Calculated properties

GGA-PBE run on L12 Ni3Pd [Pm-3m, cubic], Au_Ni, 4.17% Au substitution finished: lattice constant a = 3.666 Å, mean distance from the doped site to its 12 nearest neighbours = 2.662 Å, change in volume per atom = 1.832 %
GGA-PBE run on WSe2, ultrathin sheet finished: lattice constant a = 3.322 Å, height between the outermost atoms = 3.361 Å
GGA-PBE run on ScH2Cl [P6/mmm, hexagonal] finished: lattice constant a = 3.567 Å, lattice constant c = 4.951 Å, density = 2.508 g/cm³, mean distance to the nearest neighbour = 2.164 Å, shortest distance between two atoms = 2.060 Å
GGA-PBEsol run on ordered Hg0.5Zn0.5S [P3m1, trigonal] finished: lattice constant a = 3.943 Å, lattice constant c = 6.574 Å, density = 6.192 g/cm³, mean distance to the nearest neighbour = 2.375 Å
GGA-PBEsol run on Os [P63/mmc], at 4.5 GPa finished: lattice constant a = 2.719 Å, lattice constant c = 4.297 Å, density = 22.97 g/cm³, mean distance to the nearest neighbour = 2.661 Å, shortest distance from Os to its first shell of neighbours = 2.661 Å, longest distance from Os to its first shell of neighbours = 2.719 Å [lab value: Os (hexagonal, P63/mmc) at ambient pressure: a = 2.74 Å, density 22.5 g/cm³]
GGA-PBEsol run on GaBAsSb [R3m], +0.8% biaxial strain in the (0001) plane finished: lattice constant a = 3.867 Å, lattice constant c = 19.00 Å, density = 5.610 g/cm³, mean distance to the nearest neighbour = 2.228 Å, shortest distance from Sb to its first shell of neighbours = 2.347 Å, longest distance from Sb to its first shell of neighbours = 2.632 Å
GGA-PBEsol run on D022 Al3Nb finished: lattice constant a = 3.823 Å, lattice constant c = 8.567 Å, density = 4.611 g/cm³, mean distance to the nearest neighbour = 2.703 Å [lab value: a = 3.844, c = 8.605 Å (D022); Al3Nb (DO22, I4/mmm): density 4.5 g/cm³ (approximate)]
GGA-PBEsol run on cubic BaF2 finished: lattice constant a = 6.164 Å, density = 4.973 g/cm³, mean distance to the nearest neighbour = 2.669 Å, shortest distance from Ba to its first shell of neighbours = 2.669 Å, longest distance from Ba to its first shell of neighbours = 2.669 Å [lab value: a = 6.2 Å (298 K), density 4.89 g/cm³ (printed as specific gravity)]
GGA-PBE run on ordered In0.375Ga0.375Al0.25N [Cm, monoclinic] finished: lattice constant a = 22.51 Å, lattice constant b = 3.319 Å, lattice constant c = 5.766 Å, density = 5.738 g/cm³, mean distance to the nearest neighbour = 1.978 Å, β of the conventional cell = 104.8 °
r²SCAN run on ordered Hf0.5Zr0.5O2 [Pc, monoclinic] finished: lattice constant a = 5.069 Å, lattice constant b = 5.043 Å, lattice constant c = 5.253 Å
GGA-PBEsol run on ε-ZrH2 finished: lattice constant a = 3.514 Å, lattice constant c = 4.337 Å, density = 5.781 g/cm³, mean distance to the nearest neighbour = 2.065 Å [lab value: a = 3.522, c = 4.449 Å (body-centred tetragonal, powder, X-ray diffraction), density 5.6 g/cm³ (298 K)]
GGA-PBE run on Nb6AsP5 [C2], +2% uniaxial strain along [100] finished: lattice constant a = 4.857 Å, lattice constant b = 11.35 Å, lattice constant c = 7.534 Å, density = 6.636 g/cm³, mean distance to the nearest neighbour = 2.538 Å, shortest distance from As to its first shell of neighbours = 2.602 Å
r²SCAN run on ordered Hf0.75Zr0.25O2 [Amm2, orthorhombic], Ta_Hf (site 1 of 2), substitution level 1/6 finished: lattice constant a = 3.576 Å, lattice constant b = 7.149 Å, lattice constant c = 10.32 Å, mean distance from the doped site to its 4 nearest neighbours = 2.005 Å, change in volume per atom = -0.276 %
GGA-PBEsol run on TlNaO2 [R-3m, rhombohedral], under 4.5 GPa pressure finished: lattice constant a = 3.329 Å, lattice constant c = 16.06 Å, density = 8.387 g/cm³, mean distance to the nearest neighbour = 2.315 Å, shortest distance from O to its first shell of neighbours = 2.286 Å, longest distance from O to its first shell of neighbours = 2.400 Å [lab value: TlNaO2 (α-NaFeO2 type, R-3m) at ambient pressure: a = 3.35, c = 16.5 Å]
GGA-PBEsol run on ordered Si0.5Sn0.5 [Cm, monoclinic] finished: lattice constant a = 14.00 Å, lattice constant b = 4.210 Å, lattice constant c = 7.366 Å, density = 4.561 g/cm³, mean distance to the nearest neighbour = 2.510 Å, β of the conventional cell = 100.0 °
GGA-PBEsol run on B1 TlCl finished: lattice constant a = 6.321 Å, density = 6.308 g/cm³, mean distance to the nearest neighbour = 3.160 Å [lab value: density 6.37 g/cm³ (NaCl structure); TlCl (Fm-3m): a = 6.3 Å (film)]
GGA-PBEsol run on RbSO2F [P2_1/m, monoclinic] finished: lattice constant a = 4.727 Å, lattice constant b = 5.928 Å, lattice constant c = 7.114 Å, density = 2.931 g/cm³, mean distance to the nearest neighbour = 1.832 Å, β of the conventional cell = 106.7 ° [lab value: a = 7.175, b = 5.859, c = 4.842 Å (on the paper's own axes)]
GGA-PBE run on AlCuF4 [Cmmm, orthorhombic] finished: lattice constant a = 6.824 Å, lattice constant b = 8.243 Å, lattice constant c = 2.860 Å, density = 3.438 g/cm³, mean distance to the nearest neighbour = 1.881 Å, mean distance from Al to its 6 nearest neighbours = 1.844 Å
GGA-PBEsol run on antifluorite K2Se, under 2 GPa pressure finished: lattice constant a = 7.370 Å, density = 2.607 g/cm³, mean distance to the nearest neighbour = 3.191 Å, shortest distance from K to its first shell of neighbours = 3.191 Å, longest distance from K to its first shell of neighbours = 3.191 Å, change in volume = -8.863 % [lab value: K2Se (C1 type, Fm-3m) at ambient pressure: density 2.251 g/cm³; K2Se (fluorite, Fm-3m) at ambient pressure: a = 7.68 Å (X-ray diffraction)]
rev-vdW-DF2 run on C [R-3m, rhombohedral], (0001)-plane biaxial strain: +1.2% finished: lattice constant a = 2.495 Å, lattice constant c = 20.31 Å, density = 2.186 g/cm³, mean distance to the nearest neighbour = 1.440 Å, shortest distance from C to its first shell of neighbours = 1.440 Å, longest distance from C to its first shell of neighbours = 1.440 Å [lab value: unstrained C (phase not stated): density 3.52 g/cm³ (denser of two forms listed)]
r²SCAN run on PbFCl-type BaFCl, Se_Cl, substitution level 1/8 finished: lattice constant a = 4.418 Å, lattice constant c = 7.274 Å, mean distance from the doped site to its 9 nearest neighbours = 3.325 Å, change in volume per atom = 1.487 %
PBE+D3(BJ) run on BiGaInCl [P6_3mc, hexagonal] finished: lattice constant a = 4.765 Å, lattice constant c = 12.86 Å, density = 5.633 g/cm³, mean distance to the nearest neighbour = 2.735 Å
GGA-PBEsol run on ordered Cd0.5Hg0.5S0.5Te0.5 [R3m, rhombohedral], Se_S, substitution level 1/7 finished: lattice constant a = 4.386 Å, lattice constant c = 21.56 Å, mean distance from the doped site to its 4 nearest neighbours = 2.692 Å, change in volume per atom = 0.866 %
GGA-PBEsol run on wurtzite InN [P63mc] finished: lattice constant a = 3.539 Å, lattice constant c = 5.716 Å, density = 6.901 g/cm³, mean distance to the nearest neighbour = 2.157 Å [lab value: a = 3.54, c = 5.71 Å (wurtzite), density 6.81 g/cm³ (298 K)]
GGA-PBE run on ordered Sr0.5Ca0.5CO3 [Pmc2_1, orthorhombic] finished: lattice constant a = 5.313 Å, lattice constant b = 6.468 Å, lattice constant c = 7.428 Å [lab value: a = 5.214, b = 6.43, c = 7.301 Å (diffraction, on the paper's own axes)]
r²SCAN run on zinc-blende HgTe finished: lattice constant a = 6.578 Å, density = 7.659 g/cm³, mean distance to the nearest neighbour = 2.848 Å, shortest distance from Te to its first shell of neighbours = 2.848 Å, longest distance from Te to its first shell of neighbours = 2.848 Å [lab value: a = 6.48 Å (zincblende), density 8.2 g/cm³ (300 K)]
GGA-PBEsol run on L21 AlRu2Nb, under 6 GPa pressure finished: lattice constant a = 6.077 Å, density = 9.530 g/cm³, mean distance to the nearest neighbour = 2.631 Å, shortest distance from Nb to its first shell of neighbours = 2.631 Å, longest distance from Nb to its first shell of neighbours = 2.631 Å, change in volume = -2.251 % [lab value: AlRu2Nb (Fm-3m) at ambient pressure: a = 6.135 Å (diffraction)]
GGA-PBEsol run on CdCN2 [R-3m, rhombohedral] finished: lattice constant a = 3.535 Å, lattice constant c = 14.53 Å, density = 4.827 g/cm³, mean distance to the nearest neighbour = 1.517 Å [lab value: a = 3.532, c = 14.555 Å (diffraction)]
r²SCAN run on tetragonal SrC2 [I4/mmm], +2% uniaxial strain along [110] finished: lattice constant a = 4.139 Å, lattice constant c = 6.803 Å, density = 3.183 g/cm³, mean distance to the nearest neighbour = 1.762 Å, shortest distance from Sr to its first shell of neighbours = 2.774 Å, longest distance from Sr to its first shell of neighbours = 3.026 Å [lab value: unstrained SrC2 (CaC2 type, I4/mmm): a = 4.12, c = 6.72 Å; unstrained SrC2 (tetragonal, I4/mmm): density 3.2 g/cm³]
GGA-PBE run on rutile VO2 [P42/mnm], Bi substituting for V, under +2.4% of biaxial strain in the (001) plane, 25% Bi finished: lattice constant a = 4.696 Å, lattice constant c = 3.098 Å, mean distance from the doped site to its 6 nearest neighbours = 2.240 Å, change in volume per atom = 10.46 %
GGA-PBEsol run on hexagonal La2O3 [P-3m1, trigonal] finished: lattice constant a = 3.905 Å, lattice constant c = 6.036 Å, density = 6.789 g/cm³, mean distance to the nearest neighbour = 2.418 Å [lab value: a = 3.937, c = 6.132 Å (P-3m1 lanthanum oxide, powder XRD), density 6.51 g/cm³ (approximate)]
r²SCAN run on anatase TiO2 [I41/amd] finished: lattice constant a = 3.786 Å, lattice constant c = 9.591 Å, density = 3.858 g/cm³, mean distance to the nearest neighbour = 1.937 Å [lab value: a = 3.78, c = 9.49 Å (anatase), density 3.84 g/cm³ (anatase)]